DFT results

formula & symmetry & system & theory & remark & result & experiment \\
\hline
AlNaSiO₄ & I4̄, #82 & - & WC & - & atomic volume 13.6 Å³ per atom & AlNaSiO4 (P32): volume = 13.44 Å³/atom (300 K, diffraction) \\
BaSi₂O₂N₂ & Pbcn, #60 & substitutional potassium impurity at the barium site (KBa) & r2SCAN with HSE06 band edges & further charges may be stable & PL FWHM (300 K, electron capture, initial charge 0) 0.71 eV & - \\